{"formula": "Ti2SnS6", "sg": "No. 164", "xc": "rev-vdW-DF2", "cell volume per atom [Å^3/atom]": 20}
{"formula": "ordered Ca5Mg0.5Cd0.5", "sg": "No. 139", "xc": "PET-OMat-S (machine-learned potential)", "cell volume per atom [Å^3/atom]": 38}
{"formula": "Fr2CrS2", "sg": "No. 72", "xc": "r²SCAN+rVV10", "cell volume per atom [Å^3/atom]": 33}
{"formula": "dizirconium carbide", "sg": "No. 164", "xc": "DFT (r2SCAN)", "cell volume per atom [Å^3/atom]": 17}
{"formula": "Pt2Al3", "sg": "No. 164", "xc": "r²SCAN+D3(BJ)", "cell volume per atom [Å^3/atom]": 16}
{"formula": "Li3Ni2Fe2O8", "sg": "No. 2", "xc": "r²SCAN+U", "cell volume per atom [Å^3/atom]": 9}
{"formula": "SiSn", "sg": "P-6m2", "case": "-0.8% biaxial strain in the (0001) plane", "xc": "MACE-MPA-0 (machine-learned potential)", "cell volume per atom [Å^3/atom]": 27}
{"formula": "Sc2RhPt3Si4", "sg": "No. 115", "xc": "DFT (r2SCAN)", "cell volume per atom [Å^3/atom]": 16}
{"formula": "high-temperature Ru2Ge3", "experiment": "volume 14.76 Å³/atom (diffraction)", "xc": "r²SCAN+rVV10", "cell volume per atom [Å^3/atom]": 15}
{"formula": "Cu4Bi2O", "sg": "No. 12", "xc": "r²SCAN+rVV10", "cell volume per atom [Å^3/atom]": 17}
{"formula": "ScHfIrRh", "sg": "No. 216", "xc": "MACE-MPA-0 (machine-learned potential)", "cell volume per atom [Å^3/atom]": 17}
{"formula": "YCu2Se3", "sg": "No. 12", "xc": "DFT (r2SCAN)", "cell volume per atom [Å^3/atom]": 23}
{"formula": "Ba2B4Se13", "sg": "P21/c", "experiment": "volume 24.36 Å³/atom (diffraction)", "xc": "DFT (r2SCAN)", "cell volume per atom [Å^3/atom]": 25}
{"formula": "Ta2V2AlSn", "sg": "No. 12", "xc": "MACE-MPA-0 (machine-learned potential)", "cell volume per atom [Å^3/atom]": 17}
{"formula": "NbRu2Pt", "sg": "No. 123", "xc": "PET-OMat-S (machine-learned potential)", "cell volume per atom [Å^3/atom]": 15}
{"formula": "Sc2Ti2O7", "sg": "No. 12", "xc": "DFT (PBEsol)", "cell volume per atom [Å^3/atom]": 13}
{"formula": "Ba2CuO2Cl2", "sg": "No. 139", "xc": "DFT (r2SCAN)", "cell volume per atom [Å^3/atom]": 20}
{"formula": "GaAg3", "sg": "No. 187", "xc": "DFT (PBEsol)", "cell volume per atom [Å^3/atom]": 16}
{"formula": "La2Mg12Ag5", "sg": "No. 166", "xc": "DFT (r2SCAN)", "cell volume per atom [Å^3/atom]": 22}
{"formula": "ordered Sc0.5Al0.5N", "sg": "No. 166", "case": "at 10 GPa", "xc": "vdW-DF-cx", "cell volume per atom [Å^3/atom]": 9}
{"formula": "BaScCuTe3", "sg": "No. 11", "xc": "PET-OMat-S (machine-learned potential)", "cell volume per atom [Å^3/atom]": 31}
{"formula": "chalcopyrite AgInSe2", "sg": "I-42d", "case": "-0.5% biaxial strain in the (110) plane", "experiment": "unstrained AgInSe2 (I-42d): volume 27.27 Å³/atom (diffraction)", "xc": "DFT (PBEsol)", "cell volume per atom [Å^3/atom]": 27}
{"formula": "Ga2At3", "sg": "No. 141", "case": "-1.5% biaxial strain in the (110) plane", "xc": "SCAN+rVV10", "cell volume per atom [Å^3/atom]": 35}
{"formula": "Au8SF6", "sg": "R-3", "xc": "DFT (PBEsol)", "cell volume per atom [Å^3/atom]": 16}